Computed values

At the PBE0 level, a missing Al atom next to a C-on-N substitution in AlN (remark: C_N–v_Al(+2) can rearrange into a lower defect; C_N–v_Al(+2) may not be converged; C_N–v_Al can rearrange into a lower defect) shows a (2+/2-) CTL above the VBM of 3.01 eV. At the r2SCAN with the coupling to phonons level, Er2Cu2In (P4/mbm) shows a r2SCAN Sommerfeld coefficient of 14.68 mJ/(mol K²). At the r2SCAN+rVV10 level, BaAuPuTe3 (Cmcm) shows an average Bader volume per Ba atom of 28.1 Å3, an average Bader volume per Au atom of 26.1 Å3, an average Bader volume per Pu atom of 22.4 Å3 and an average Bader volume per Te atom of 39.1 Å3. According to r2SCAN+U, alpha-CoV2O6 (T = 300 K) has a median heat-carrier MFP of 7.1 nm, a median group velocity of heat-carrying phonons of 3.3 km s⁻¹ and a median heat-carrier lifetime of 2.3 ps. According to r2SCAN+rVV10, SrLaPt (Pmmn) (remark: metallic, and in good metals electrons carry most of the heat) has a B/G ratio of 1.81, a P-wave velocity V_P of 2.64 km s⁻¹, a shear wave velocity of 1.49 km s⁻¹, a mean sound speed of 1.66 km s⁻¹, a Debye temperature (Θ_D) of 149 K and a minimum lattice contribution to the thermal conductivity of 0.28 W/(m·K). At the r2SCAN level, Gd3NbO7 (Cmcm) shows a hole mass along the a-axis of 1.1 m_0, a hole mass along the b-axis of 3.1 m_0 and a hole effective mass along c of 3.8 m_0. At the r2SCAN level, Hf3MoN6 (R3) shows a formation energy per atom of -1.38 eV per atom. According to r2SCAN with HSE06's shift, melt-quenched amorphous zirconium silicon oxide (Zr0.77Si0.23O2) (remark: a learned potential made the glass) has a calculated Tauc band gap of 5.260 eV and a n (λ = 633 nm) of 2.030. In the lab, ZnSnP2 (I-42d) shows a surface ionisation energy of 5.2 eV. In the lab, ZnSnP2 (chalcopyrite, I-42d) shows a surface electron affinity of 4.25 eV. According to r2SCAN+rVV10, the (110) ordered chalcopyrite ZnSnP2 surface (remark: about 0.4 eV less on a face of like energy) has an E_vac − E_VBM (semilocal DFT) of 5.36 eV and a CBM depth below vacuum (semi-local functional) of 4.08 eV. At the r2SCAN+U level, CoSc2IrO8 (Cmmm) (T = 600 K) shows a κ_lat (a axis) of 4.9 W/(m·K), a lattice thermal conductivity along the b axis of 4.1 W/(m·K) and a κ_ph ∥ c of 4.5 W/(m·K). At the r2SCAN level, Pr4O4Se3 (Amm2) shows a praseodymium phonon band centre of 138 cm-1, an oxygen phonon band centre of 392 cm-1 and a selenium phonon band centre of 127 cm-1. According to r2SCAN+rVV10 shifted to the HSE06 gap, CdC10N2H8Br2 (Cmmm) has an optical absorption edge at 1 μm⁻¹ (direct transitions only) of 3.49 eV, a calculated absorption onset energy minus bandgap of 0.45 eV, an optical absorption edge at 10 μm⁻¹ (direct transitions only) of 4.57 eV, an α_direct at λ = 589 nm of 0.00 per μm and an ideal solar cell efficiency η (thickness L = 0.5 μm, direct absorption) of 1.1 %. At the r2SCAN+rVV10 level, CsIn2Bi2 (I4/mmm) shows a worst-axis resistivity scaling figure of merit ρ_0 × λ of 466 ×10⁻¹⁶ Ω m². According to r2SCAN+rVV10, melt-quenched amorphous Si0.672N0.328:H (36 at.% H, mass density 2.066 g cm⁻³) (remark: a learned potential made the glass; this method failed its lab check; its conductivities tend to be low) has a diffuson thermal conductivity (Allen-Feldman) at room temperature of 0.584 W/(m·K) and a thermal diffusivity α at room temperature of 0.327 mm²/s. According to r2SCAN with HSE06 band edges, N on O's site in SrGa2Ge2O8 (P21/c) (site 4e at 0.26 0.63 0.0) (remark: further charges may be stable) has a photoluminescence linewidth at room temperature for recombination of a valence-band hole with the defect in charge state -1 of 0.71 eV. At the r2SCAN level, La2Pd3PtAl4 (P-4m2) shows a formation energy per atom of -0.96 eV per atom. At the r2SCAN level, MgCo2Al (P4/mmm) shows a modulus of rigidity of 82.5 GPa, a Young's modulus E of 190 GPa, a negative ratio of transverse to axial strain of 0.15, a ρ_calc of 5.41 g/cc, a bulk modulus under hydrostatic loading of 90.7 GPa and an elastic anisotropy (universal index) of 0.51. According to r2SCAN, GeSi5 (P3m1) (at 1 GPa) has a lowest optical phonon frequency at Γ (imaginary shown as negative) of 90.03 cm-1, a lattice thermal conductivity at room temperature, averaged over x, y and z of 74.69 W/(m·K), a lattice thermal conductivity perpendicular to the c axis at room temperature of 84.20 W/(m·K), a c-axis component of the lattice thermal conductivity tensor at room temperature of 55.69 W/(m·K) and an average lattice thermal conductivity of the isotopically pure crystal at room temperature of 84.73 W/(m·K). At the r2SCAN+U+rVV10 level, Sr2PbMnCl8 (P2/m) shows a magnitude of the Mn spin magnetic moment with spin-orbit coupling of 4.53 μB. According to rev-vdW-DF2, Ga2Te3 (I4_1md) has a mean atomic volume of 35.8 Å^3/atom. According to r2SCAN+U, NiTi2O5 (C2/c) has a spacing between the uppermost valence band and the next one of like spin of 0.00 eV. According to r2SCAN, Y3RhAu2In3 (P-62m) (remark: metallic, and in good metals electrons carry most of the heat) has an electronic contribution to the thermal conductivity (WF law, PBEsol with SOC, 300 K) of 13 W/(m·K), a B/G ratio of 2.37, a P-wave velocity V_P of 4.07 km s⁻¹, a shear wave velocity of 2.11 km s⁻¹, a mean sound speed of 2.37 km s⁻¹, a Debye temperature (Θ_D) of 251 K and a minimum lattice contribution to the thermal conductivity of 0.58 W/(m·K). At the r2SCAN+U level, MnHfO4 (P2/c) (T = 600 K) shows a phonon frequency at 50% of cumulative κ_lat (grain size 100 nm) of 120 cm-1 and a phonon frequency at 90% of cumulative κ_lat (grain size 100 nm) of 504 cm-1. According to rigid-ion Morse (force field), ilmenite-type ZnSiO3 (R-3) has an elastic stiffness constant C44 of 64.24 GPa and a Poisson's ratio (Voigt–Reuss–Hill average) of 0.321.